First-principles data

Cs2TeI4Cl2 (No. 139) by HSE → calculated least direct gap 2.40 eV, calculated band gap with spin-orbit coupling 1.80 eV, calculated least direct gap with spin-orbit coupling 2.13 eV
ZrCs2IBr5 (No. 107) by HSE → calculated least direct gap 3.24 eV, calculated band gap with spin-orbit coupling 2.97 eV, calculated least direct gap with spin-orbit coupling 2.97 eV
RhAsO4 (No. 109) by r²SCAN → calculated least direct gap 0.53 eV
zinc antimonate (No. 136), at the r²SCAN equilibrium geometry by evGW0 → calculated least direct gap 3.55 eV; vs lab value: band gap 3.35 eV (powder, UV-vis diffuse reflectance)
Ag2HgSiTe2Se2 (C2) by HSE → calculated least direct gap 1.01 eV, calculated band gap with spin-orbit coupling 0.86 eV, calculated least direct gap with spin-orbit coupling 0.86 eV
InGaO3 (R-3) by GW (G₀W₀@r2SCAN) → calculated least direct gap 3.99 eV, quasiparticle weight at valence top 0.77, quasiparticle weight at conduction bottom 0.84, calculated band gap with spin-orbit coupling 3.79 eV, calculated least direct gap with spin-orbit coupling 3.99 eV; vs lab value: InGaO3 (β-Ga2O3 type, C2/m): band gap 3.3 eV (approximate)
NpLiS2 (No. 141) by HSE → calculated least direct gap 0.98 eV
Rb2CrF5 (Pnma) by HSE → calculated least direct gap 5.81 eV
CoVGe (No. 62) by HSE → calculated least direct gap 0.38 eV
C9H3BrOS2 (P-1) by HSE → calculated least direct gap 2.75 eV, calculated band gap with spin-orbit coupling 2.72 eV
Ba3Ca2CuV3O13 (P63/m) by HSE → calculated least direct gap 3.97 eV, calculated band gap with spin-orbit coupling 3.92 eV
ThMnPN (P4/nmm) by r²SCAN → calculated least direct gap 1.04 eV, calculated band gap with spin-orbit coupling 0.79 eV
MnRbP3O9 (No. 146) by HSE → calculated least direct gap 5.32 eV
OsNaO2F2 (No. 14) by HSE → calculated least direct gap 2.11 eV
Sr2SiTe2S2 (No. 11) by HSE → calculated least direct gap 2.12 eV, calculated band gap with spin-orbit coupling 1.62 eV, calculated least direct gap with spin-orbit coupling 2.04 eV
germanium oxide (No. 205) by HSE → calculated least direct gap 3.06 eV; vs lab value: GeO2 (rutile, P42/mnm): band gap 4.6 eV